Experiment gives CsMgCl3 (P63/mmc) a band gap of 8.5 eV. At the LDA (VWN) level, cubic perovskite CsMgCl3 (space group Pm-3m) shows a calculated direct gap Eg,dir of 4.065 eV.
At the DD-RSH-CAM level, K2NiF4-type calcium orthogermanate shows a calculated direct gap Eg,dir of 7.132 eV and a median photon energy of the optical transitions of 12.97 eV.
According to HSE06 hybrid DFT, Pb2SnSTeSe (space group Cmcm) has a calculated direct gap Eg,dir of 0.532 eV.
At the DD-RSH-CAM level, C14H4Cl6N4 (space group P-1) shows a calculated direct gap Eg,dir of 4.723 eV.
According to HISS, ordered Hf0.5Zr0.25Ti0.25SSe (space group C2/m, No. 12) has a calculated direct gap Eg,dir of 1.255 eV.
At the DD-r2SCANH+SOC level, F6 Hf1 Zn1 (space group R-3, No. 148) (in the ZnTiF6 lattice) shows a calculated direct gap Eg,dir of 12.63 eV.
According to DD-r2SCANH, ordered Mg0.6Hg0.4Se (space group I-4m2, No. 119) ((001)-plane biaxial strain: +1.5%, cell clamped out of plane) has a calculated direct gap Eg,dir of 1.526 eV.
At the HSE12 level, Sr2SbH (space group P4/nmm) (on the lattice of Ca2SbH) shows a calculated direct gap Eg,dir of 1.440 eV.
At the HSE06+D3(BJ) level, C10H8Br2Cl2N2Pt (space group P-1, No. 2) (P = 4 GPa) shows a calculated direct gap Eg,dir of 2.922 eV.
According to N12-SX, a sheet of Re2S3Se (space group P-1) (1 layer) has a calculated direct gap Eg,dir of 1.894 eV.
At the DFT (PBEsol) level, I2 Li5 N1 (space group Immm, No. 71) shows a calculated direct gap Eg,dir of 2.412 eV.
At the HSE06 hybrid DFT level, C1 Ge3 Si2 (space group I-4m2, No. 119) (remark: doubtful) shows a calculated direct gap Eg,dir of 0.207 eV.
According to HSE06 hybrid DFT, BaCu2TiS3Se (space group P1) has a calculated direct gap Eg,dir of 1.925 eV.
At the MS-B86bl level, Cu2ScAlO4 (space group R-3m) shows a calculated direct gap Eg,dir of 2.216 eV.
At the HSE06 hybrid DFT level, Cu2 Ge1 Hg1 Se2 Te2 (space group Amm2, No. 38) shows a calculated direct gap Eg,dir of 0.158 eV.
According to r2SCAN+rVV10, B1 Cl5 Ge1 H3 N1 Si1 (space group P21/m, No. 11) (P = 1 GPa) has a calculated direct gap Eg,dir of 5.507 eV.
At the r2SCAN meta-GGA level, a sheet of silver(I) fluoride (AgF) (in-plane strain: +2%, biaxial) shows a calculated direct gap Eg,dir of 1.842 eV.
At the r2SCAN meta-GGA level, Rb3 Ta1 Te4 (space group I-43m, No. 217) (under biaxial strain of +1.2% in the (001) plane) shows a calculated direct gap Eg,dir of 1.653 eV.
According to HSE06 hybrid DFT, B3 P2 Sb1 (space group Imm2, No. 44) (uniaxial strain ∥ [100]: +3.6%) has a calculated direct gap Eg,dir of 1.476 eV.
At the r2SCANh level, In2ZrF6 (space group P-3m1) (-3.6% biaxial strain in the (0001) plane, other dimensions held) shows a calculated direct gap Eg,dir of 4.450 eV.
According to HSE06 hybrid DFT, Al1 N3 Sc2 (space group C2/m, No. 12) (under +1.5% shear between [010] and [100]) has a calculated direct gap Eg,dir of 2.422 eV, an E_strain of 1.037 meV/atom and a shearing stress (τ) of 2.142 GPa.
According to HSE06 hybrid DFT, Mg2BeZn2Te5 (space group I-4m2) (-1.6% uniaxial strain along [110]) has a calculated direct gap Eg,dir of 2.717 eV and an E_strain of 0.915 meV/atom.
According to HISS, ordered FeSi0.75Ge1.25 (space group C2, No. 5) has a calculated direct gap Eg,dir of 0.984 eV.
According to TPSS, Ba2SSe (space group R-3m) (-2.4% uniaxial strain along [0001]) has a calculated direct gap Eg,dir of 2.294 eV.
According to DFT-LDA, K2CdSiS3Te (space group Cm) has a calculated direct gap Eg,dir of 1.380 eV.
At the GW (G0W0@r2SCAN) level, ordered MgTe0.375Se0.625 (space group Cm, No. 8) shows a calculated direct gap Eg,dir of 3.253 eV.
According to HSE06 hybrid DFT, O10 Sn3 Sr4 (space group I4/mmm, No. 139) (under biaxial strain of +2.4% in the (100) plane) has a calculated direct gap Eg,dir of 3.576 eV.
According to GW (G0W0@PBEsol), C10H16N4O4 (space group P21/c, No. 14) (P = 3 GPa) has a calculated direct gap Eg,dir of 5.838 eV.
In the lab, unstrained GeO2 (hexagonal, quartz type, P3121) shows a band gap of 6.6 eV. According to r2SCAN meta-GGA, quartz-type germania (uniaxial strain ∥ [1-100]: -1.6%) has a calculated direct gap Eg,dir of 4.257 eV.
At the HSE06 hybrid DFT level, Cu2 Ge1 Mg1 Se4 (space group I-4, No. 82) shows a calculated direct gap Eg,dir of 1.423 eV.
Measurements on NbNO (P21/c) find an optical gap of 2.1 eV (at an unstated temperature, on a film). At the B3PW91 level, baddeleyite-type NbNO shows a calculated direct gap Eg,dir of 3.227 eV.
According to PBE0, ordered In0.25Ga0.75P0.75Sb0.25 (space group Pm, No. 6) (under +4.5% shear between [010] and [100]) has a calculated direct gap Eg,dir of 1.187 eV, an E_strain of 6.804 meV/atom and a shearing stress (τ) of 2.049 GPa.